amorphous germanium-arsenic-tellurium-sulfur (36 at.% Ge, 28 at.% As, 26 at.% Te and 10 at.% S) by r2SCAN with HSE06's shift (remark: a learned potential made the glass) → refractive index at 1550 nm 4.330
KPrS2 [No. 166] by PBEsol → volume 27 Å³ per atom; vs measured: volume 27.77 Å³/atom (302 K, diffraction)
Hf5NbRu4 [No. 123] by r²SCAN → permittivity at 633 nm (ε1) 2.4, permittivity at 633 nm (ε2) 25
Mg4IrSn [No. 2] by r²SCAN → resistivity times mean free path along worst axis 46.2 ×10⁻¹⁶ Ω m²